Measurements on Ho3Ga5O12 (garnet, Ia-3d, Z = 8) yield a cell volume of 1856 Å³.
Measurements on Bi24Ti2O40 (γ-Bi2O3-like (bcc), I23, Z = 1, oxygen content 40-δ, powder X-ray diffraction) yield a cell volume of 1062 Å³.
By experiment, one obtains for ReBe2 (MgZn2 type (C14), P63/mmc, Z = 4) a cell volume of 116.2 Å³.
By experiment, one obtains for MgSO4 (Cmcm, Z = 4, 4.2 K, neutron powder diffraction) a cell volume of 263 Å³.
Measurements on Cs2ZnBi2S5 (Pnma, Z = 4, 153 K, X-ray diffraction) yield a cell volume of 1175 Å³.
By experiment, one obtains for BaTm6Ge7O24 (P21/m, Z = 2, 298 K, diffraction) a cell volume of 1057 Å³.
Measurements on YFeO3 (Pnma, 20 atoms per cell, powder XRD) yield a cell volume of 223.8 Å³.
By experiment, one obtains for NH4MoIO6 (Pna21, Z = 4, 296 K, diffraction) a cell volume of 584.7 Å³.
By experiment, one obtains for Cs2LiMnC6N6 (Fm-3m, 64 atoms per cell, diffraction) a cell volume of 1214 Å³.
By experiment, one obtains for NaI (Fm-3m, 8 atoms per cell) a cell volume of 271.2 Å³.
Measurements on GaGeTe (alpha, trigonal layered, R-3m, hexagonal axes, 18 atoms per cell, 300 K, powder XRD) yield a cell volume of 492.9 Å³.
Measurements on Nd2Fe15Co2 (Th2Zn17 type, R-3m, hexagonal axes, 57 atoms per cell, XRD Rietveld refinement) yield a cell volume of 793.6 Å³.
By experiment, one obtains for VI2 (CdI2 type, P-3m1, Z = 1) a cell volume of 96.31 Å³.
Measurements on CeFe9Si4 (tetragonal, ordered NaZn13-derived, I4/mcm, Z = 4, single crystal, 296 K, single-crystal XRD) yield a cell volume of 725.7 Å³.
By experiment, one obtains for Tm2O3 (Ia-3, 80 atoms per cell, powder, 298 K, X-ray diffraction with Si standard) a cell volume of 1153 Å³.
Measurements on Li2O (antifluorite, Fm-3m, 12 atoms per cell) yield a cell volume of 98.55 Å³.
Measurements on InAs (F-43m, Z = 4, 300 K, Debye-Scherrer powder XRD) yield a cell volume of 222.4 Å³.
Measurements on Ag2ZnCrF7 (Imma, Z = 4, powder) yield a cell volume of 582.8 Å³.
Measurements on ZnAgAs (C1, F-43m, 12 atoms per cell) yield a cell volume of 205.4 Å³.
Measurements on LaNi5 (CaCu5 type, P6/mmm, Z = 1, powder, refined composition La0.98Ni5.03, neutron diffraction) yield a cell volume of 86.79 Å³.
By experiment, one obtains for TiN (rock salt, Fm-3m, Z = 4, 300 K) a cell volume of 76.23 Å³.
By experiment, one obtains for Bi2Sr2CaCu2O8 (I4/mmm, Z = 2, powder X-ray diffraction) a cell volume of 450.9 Å³.
Measurements on Sr2CrTaO6 (Fm-3m, 40 atoms per cell, 295 K, neutron powder diffraction) yield a cell volume of 489.9 Å³.
Measurements on ZrC (Fm-3m, Z = 4, powder, Debye-Scherrer X-ray diffraction) yield a cell volume of 104 Å³.